DFT results

According to r²SCAN+rVV10, Na₃Ni₁₀O₂₀ in P1̄, triclinic has a B0 of 75 GPa.
According to DFT (r2SCAN), Sr₂IrH₅ in I4mm, tetragonal has a formation energy of -0.70 eV per atom.
At the DFT (r2SCAN) level, PuPtAs in P63/mmc shows a magnetic moment of 0.00 Bohr magnetons per atom.
At the DFT (r2SCAN) level, TiWN in P3m1, trigonal shows a lowest zone-centre optic mode frequency (negative when imaginary) of 164.2 cm^-1.
At the LAK level, LiPbH3 in Pm-3m (on the lattice of LiBaH3) shows a VRH shear modulus G of 24.17 GPa, an E_Hill of 53.93 GPa, an elastic stiffness coefficient c11 of 57.35 GPa and an elastic stiffness coefficient c44 of 23.34 GPa.
At the r²SCAN+rVV10 level, Sn2SeI2 in R-3m shows a mass density of 5.47 g/cm³, an E_hull (compound itself excluded from the hull) of 29 meV atom⁻¹ and a cohesive energy (E_coh) of 2.98 eV per atom.
According to DFT (r2SCAN), Sc₂Ni₄PbSn in P4/mmm, tetragonal has a B0 of 133 GPa, an elastic shear modulus of 51 GPa and a Young's modulus of 137 GPa.
According to DFT (LDA), SnSi₇ in P3m1, trigonal has a mean atomic volume of 21.2 Å3/atom.
According to DFT (r2SCAN), Ni₆Si₂As in P6̄2m, hexagonal has a B0 of 199 GPa.
According to DFT (r2SCAN), Sc3Os2Al in P4/mmm has a mass density of 8.60 g/cm³, a cohesive energy (E_coh) of 5.83 eV per atom and a N(EF) of 0.45 per eV per atom.
At the r²SCAN+rVV10 level, Pb₂TeS in R3̄m, rhombohedral shows a formation energy of -0.56 eV per atom.
At the DFT-PBE level, silicon diselenide in P4₁2₁2, tetragonal shows a CBM effective mass of 0.57 mₑ.
At the hybrid DFT (HSE06) level, Zn₂SeS₃ in P2₁, monoclinic shows a calculated band-gap energy of 2.17 eV.
According to DFT (r2SCAN), KScF4 in P2/c has a mass density of 2.64 g/cm³ and a cohesive energy (E_coh) of 5.24 eV per atom.
At the hybrid DFT (HSE06) level, Rb₂GeBr₂Cl₂ in Fmm2, orthorhombic shows a calculated minimum direct energy gap of 2.49 eV.
At the r²SCAN+rVV10 level, NaCaBi in P4/nmm, tetragonal shows a mass density of 4.21 g/cm³ and a cohesive energy (E_coh) of 2.68 eV per atom.
At the DFT (r2SCAN) level, Pb₂ZnSe₂Te in I4/mmm, tetragonal shows a mean atomic volume of 27.6 Å3/atom.
According to DFT (r2SCAN), V₂BP in P6₃/mmc, hexagonal has a mass density of 5.20 g/cm³, an E_hull (compound itself excluded from the hull) of 168 meV atom⁻¹, a cohesive energy (E_coh) of 5.48 eV per atom and a N(EF) of 0.38 per eV per atom.
At the r²SCAN+U level, Li₂CuUO₄ in I4̄m2, tetragonal shows a mean atomic volume of 10.7 Å3/atom.
According to PBE0, KGeI3 in Pm-3m has a calculated minimum direct energy gap of 1.304 eV.
According to DFT (r2SCAN), Ca2RhAg in Fm-3m has a mass density of 5.51 g/cm³, an E_hull (compound itself excluded from the hull) of 46 meV atom⁻¹, a cohesive energy (E_coh) of 3.42 eV per atom and a N(EF) of 0.31 per eV per atom.
At the r²SCAN+rVV10 level, RbBiSe₂ in R3̄m, rhombohedral shows a magnetic moment of 0.00 Bohr magnetons per atom.
According to DFT (r2SCAN), ScP₂O₆F in I4̄2d, tetragonal has a high-frequency dielectric constant of 2.56, a minimum optical phonon frequency at q = 0 of 62 cm^-1 and a highest Γ-point phonon frequency including LO–TO splitting of 1335 cm^-1.
At the Boltzmann equation in PET-MAD, on a structure that the potential relaxed and DFT didn't level, K₂Cu₂Sn₃Se₈ in C2/m, monoclinic (temperature: 300) shows a mean phonon thermal conductivity κph at 300 K from the Peierls-Boltzmann equation with a learned interatomic potential of 1.67 W/mK, a phonon thermal conductivity in the direction of highest conductivity at 300 K from Boltzmann transport calculations with an ML potential of 2.29 W/mK, a lattice thermal conductivity along the least conductive direction at 300 K (BTE, machine-learned potential) of 0.58 W/mK, an anisotropy factor κ_lat(max)/κ_lat(min) at T = 300 K from the BTE with MLIP force constants of 3.95, a κL,avg (300 K, isotopically pure, BTE, MLIP) of 1.68 W/mK and a mode-averaged relative phonon linewidth ⟨Γ/ω⟩ (MLFF + BTE, 300 K) of 2.7 %.
According to DFT-PBEsol, copper has an elastic stiffness coefficient c44 of 94.27 GPa, a direction-averaged ωp of 9.079 eV, a direction-averaged ρλ of 6.521 10⁻¹⁶ Ω m², a VRH Poisson's ratio of 0.341, a vL (polycrystal) of 5.172 km/s and an aggregate shear-wave velocity VS of 2.542 km/s. Measurements on Cu (Fm-3m) find a C44 of 75.4 GPa (at room temperature, by averaging published measurements, on single crystals), a plasma energy of 8.8 eV (Drude fit to optical data), a Poisson's ratio of 0.35 (fcc, 293 K), a longitudinal speed of sound of 5.01 km/s (298 K, rolled) and a transverse speed of sound of 2325 m/s (298 K, annealed).
At the r²SCAN, of the electrons alone, at long wavelengths level, K₂Ga₃Se₄ in P6̄m2, hexagonal shows a birefringence Δn of 0.289 and a refraction index of 2.335.
At the DFT-PBEsol level, indium phosphide ((111) in-plane biaxial strain of +0.75%) shows a mean atomic volume of 25.6 Å3/atom. As measured, unstrained InP (F-43m) has a volume of 25.27 Å³/atom (diffraction).
At the DFT-PBE level, praseodymium cobaltite in P6₃mc, hexagonal shows a mass density of 6.89 g/cm³ and an E_hull (compound itself excluded from the hull) of 58 meV atom⁻¹. In the lab, PrCoO3 (perovskite, Pnma) shows a density of 7.575 g/cm³ (from unit-cell volume).
At the DFT (r2SCAN) level, PbLuO2F in Pnma shows a mass density of 8.73 g/cm³, an E_hull (compound itself excluded from the hull) of 26 meV atom⁻¹ and a cohesive energy (E_coh) of 5.70 eV per atom.
According to rev-vdW-DF2, a free-standing 2D crystal of boron nitride in P6̄m2, hexagonal (3 ML) has a cleaving energy of 0.38 J/m2.
According to DFT (LDA), BeTaSi in P6₃/mmc, hexagonal has a lowest zone-centre optic mode frequency (negative when imaginary) of 115.4 cm^-1.
According to DFT-PBEsol, AgCuRu in P3m1, trigonal has a density of states within about 0.2 eV of the Fermi energy of 0.951 states/eV per atom, an average vF of 3.936 10⁵ m/s, a VRH shear modulus G of 62.18 GPa, an E_Hill of 168.4 GPa, an elastic stiffness coefficient c11 of 314.3 GPa and an elastic stiffness coefficient c12 of 187.2 GPa.